Formula; Symmetry; System; Functional; Volume [Å³ per atom]; expt.
Mg3MoW2Rh6 intermetallic; #65; -; hybrid DFT (HSE06); 14.6; -
PdF3; R-3c; -; DFT-PBEsol; 13.4; volume = 12.78 Å³/atom (diffraction)
PdAgF4 (palladium silver fluoride); #12; -; PET-OMat-S (machine-learned potential); 15.3; -
Cs2Cu2NpSe4 (cesium copper neptunium selenide); #12; -; r2SCAN+rVV10; 27.4; -
Rb3PmHo2Se6; C2/m; -; r2SCAN+rVV10; 30.4; -
Sr3IrSb3 (strontium iridium antimonide); #12; -; r2SCAN+rVV10; 30.1; -
Sc3SeS2; Immm; -; DFT (LDA); 17.4; -
ordered Sn0.75Ge0.25Te; #6; -; r2SCAN+rVV10; 31.3; -
La6Sb5Se; C2/m; -; r2SCAN+rVV10; 33.7; -
Mg2Pt intermetallic; #140; -; DFT-PBEsol; 18.6; -
α-niobium(IV) oxide; #88; -; MACE-MPA-0 (machine-learned potential); 12.2; volume = 11.59 Å³/atom (diffraction)
Cs2MnF2Cl4; #139; -; MACE-MPA-0 (machine-learned potential); 30.8; -
Hf4Ni15Al intermetallic; #123; -; DFT (r2SCAN); 12.2; -
Mg2MnGaN4 (magnesium manganese gallium nitride); #31; -; DFT (r2SCAN); 11.7; -
TaNb3V; C2/m; -; DFT (r2SCAN); 17.4; -
In4HgSeTe2; #10; pressurized to 1 GPa; DFT-PBEsol; 26.7; -